DFT results

As measured, FeTa2O6 (P42/mnm) has a volume of 11.52 Å³/atom (diffraction). According to r2SCAN+U, ferrotapiolite (ferrous tantalate) has a volume of 11.6 A^3/atom.
According to r²SCAN, AgCuVO4 in Pnma has a volume of 11.9 A^3/atom.
At the r2SCAN+rVV10 level, C14H12ClNO in Pc shows a volume of 9.5 A^3/atom.
According to r2SCAN+rVV10, Hg2KCsSbAs in P3m1 has a volume of 34.0 A^3/atom.
At the r2SCAN+rVV10 level, Sn2S3O12 in P-1 shows a volume of 13.2 A^3/atom.
At the GGA-PBEsol level, Al5IrCoTa in P2 (atomic ordering with P2 symmetry) shows a volume of 14.3 A^3/atom.
According to SevenNet-l3i5 (machine-learned potential), Ni2ZrSc in Amm2 has a volume of 16.8 A^3/atom.
According to r²SCAN, CuRu4Ti5 in P4/mmm has a volume of 14.4 A^3/atom.
According to GGA-PBEsol, CaMnCoP2 in I-4m2 has a volume of 14.0 A^3/atom.
As measured, unstrained Ni2B (I4/mcm) has a volume of 8.82 Å³/atom (diffraction). At the HSE level, dinickel boride (Ni2B) in I4/mcm (+1.2% uniaxial strain parallel to [001]) shows a volume of 8.6 A^3/atom.
At the r²SCAN level, RhCo2La4 in I-42d shows a volume of 24.5 A^3/atom.
Experimentally, NaGa4 (I4/mmm) has a volume of 19.96 Å³/atom (diffraction). At the GGA-PBEsol level, NaGa4 in I4/mmm shows a volume of 19.5 A^3/atom.